Simulation summary

CoSb$_{2}$O$_{6}$ [P-31m, #162]; r²SCAN+U; K$_{0}$: 144 GPa
La$_{2}$CuTiS$_{5}$ [Cmc2$_{1}$, #36]; r2SCAN meta-GGA; K$_{0}$: 80 GPa
V2O3 [P-1]; r²SCAN+U; K$_{0}$: 192 GPa [experiment: V2O3 (R-3c): bulk modulus = 175 GPa (powder, X-ray diffraction under hydrostatic compression)]
Y2O2BrI [P4mm]; rVV10; K$_{0}$: 39 GPa
LaPdCuSn$_{2}$ [P2$_{1}$/m, #11]; PET-OMat-S (machine-learned potential); K$_{0}$: 82 GPa
Zr$_{2}$CSe MAX phase [P6$_{3}$/mmc, #194]; r2SCAN meta-GGA; K$_{0}$: 159 GPa
PtCrHfO$_{6}$ [P4$_{2}$nm, #102]; r2SCAN meta-GGA; K$_{0}$: 242 GPa
DyPtAu [Pnma]; r2SCAN meta-GGA; K$_{0}$: 129 GPa
AgVO$_{3}$ [R-3, #148]; r2SCAN meta-GGA; K$_{0}$: 121 GPa
LiB$_{6}$C [Amm2, #38]; r²SCAN+rVV10; K$_{0}$: 204 GPa
Ba$_{2}$ScO$_{3}$F [P4/nmm, #129]; DFT (PBEsol); K$_{0}$: 93 GPa
La$_{3}$Pd$_{4}$Ge$_{4}$ [Immm, #71]; r2SCAN meta-GGA; K$_{0}$: 101 GPa